Simulation summary

DFT-HSE06 gives K2CaMn2Te4 (Cm) a calculated minimum direct band gap of 2.841 eV and a largest local magnetic moment (spin contribution) of 4.419 Bohr magnetons.

When PbHfO3 (perovskite, Pbam) is measured, the band gap is 3.4 eV (optical measurement). DFT-HSE06 gives lead hafnate (PbHfO3) (Ima2) a calculated minimum direct band gap of 3.681 eV.

DFT-PBEsol predicts that aluminum antimonate (AlSbO4) (P3_121) has a calculated minimum direct band gap of 2.795 eV.

DFT-HSE06 predicts that ordered In0.5Ga0.5P0.5Sb0.5 (P222_1) has a calculated minimum direct band gap of 0.446 eV.

DFT-HSE06 predicts that Mg2PbS3 (P-3m1) (-1% biaxial strain in the (0001) plane) has a calculated minimum direct band gap of 2.772 eV.

DFT-HSE06 gives lanthanum yttrium oxide (LaYO3) (Imma) ((100) biaxial strain, ε = +1%) a calculated minimum direct band gap of 5.124 eV, a directional harmonic mean hole mass ⟨1/m_h*⟩⁻¹ of 1.109 m_0, an E_strained − E_unstrained of 2.450 meV/atom and a half-trace of the in-plane stress tensor (compression negative) of 2.724 GPa.

DFT-HSE06 gives stannite Cu2CdSiTe4 ((110) biaxial strain, ε = +1%) a calculated minimum direct band gap of 1.229 eV, an E_strained − E_unstrained of 1.652 meV/atom and a half-trace of the in-plane stress tensor (compression negative) of 0.929 GPa.

DD-r²SCANH gives YAlF6 (Fm-3m) a calculated minimum direct band gap of 13.73 eV.